Calculated properties

crystal  space group  system  functional  remark  result  measured
trigonal Sc3ZrC2Te2  P3m1, No. 156  -  DFT-r2SCAN  -  calculated band gap 0.00 eV  -
monoclinic ordered In0.375Al0.625As  Pm, No. 6  -  DFT-HSE06  -  calculated least direct gap 1.79 eV; density 4.51 g/cm³; energy above competing phases 14 meV/atom  -
tetragonal CaSc4In5  P4/mmm, No. 123  -  DFT-r2SCAN  -  absorption of a small sphere in water (400 to 700 nm) 16 μm²/μm³; absorption of a small sphere in water (700 to 1350 nm) 4.6 μm²/μm³  -
monoclinic C10H8I2N2Pt  C2/c, No. 15  -  PET-OMat-S+D3(BJ) (machine-learned potential)  doubtful: it relaxed to a cell whose proportions differ from the given one's by over 8%  volume 12.3 Å³ per atom  volume = 13.24 Å³/atom (295 K, diffraction)
orthorhombic LiIr2Sn2Ge2  Cmce, No. 64  -  DFT-r2SCAN  -  density 10.81 g/cm³; energy above competing phases 101 meV/atom; cohesive energy 4.55 eV/atom; states at Fermi level 0.24 per eV per atom  -
MnSn2Sb3Te2  R-3m  -  DFT-r2SCAN  -  width of the hyperbolic range of photon energy 0.00 eV; chroma C* 4; lightness L* 90; redness a* 1; yellowness b* -4; least plasma energy over polarisations 3.77 eV  -
Sr2RuTaO6  C2/m  -  DFT-r2SCAN  -  sizes of spin moments (with spin-orbit coupling, Ru) 0.60 μB; net spin moment (with spin-orbit coupling) 0.99 μB per formula unit  -
orthorhombic Na2MnF4  Pbam, No. 55  -  r²SCAN+U  -  volume 12.6 Å³ per atom  -
tetragonal AgGaGeSe4  I-4, No. 82  temperature: 300 K  r²SCAN+rVV10  -  cubic forces at classical thermal displacements percent of harmonic 19; four phonon percent of heat carrying phonons scattering 15; tunnelling percent of conductivity 3  -
trigonal ordered AlP0.5As0.375Sb0.125  P3m1, No. 156  uniaxially strained by -2.25% along [11-20]  DFT-PBEsol  -  energy relative to the unstrained cell 4.011 meV/atom; uniaxial stress, positive in tension -2.546 GPa  -
wurtzite AlN  -  C_N–B_Al  DFT-HSE06  B_Al–C_N(+3) has rearranged away from the named sites  net spin moment (charge +3) 0 μB  -
film of Ag(100) [Fm-3m] on CaSnO3(01-12) [R-3], lattice match 2  -  -  r²SCAN+rVV10  this method failed a lab check: work of separation  work of separation 1.02 J/m²  -
orthorhombic BaNi5Si3  Cmcm, No. 63  -  DFT-r2SCAN  -  volume 14.6 Å³ per atom  -
orthorhombic BaNiSb2  Cmcm, No. 63  -  r²SCAN+rVV10  -  unscreened plasma energy of free electrons 3.09 eV; least unscreened plasma energy over polarisations 2.10 eV; lowest plasmon 12.77 eV; plasmonic quality −ε1/ε2 at 633 nm 0.17; sunlight absorbed by an opaque piece 47 %; daylight through a 10 nm film 36 %  -
TaTiCo2  Pmmm  3 + 3 superlattice  DFT-PBEsol  doubtful  energy of formation -0.26 eV per atom  -
monoclinic Pb2V3O9  Cc, No. 9  -  r²SCAN+U  -  net moment 0.00 μB per atom  -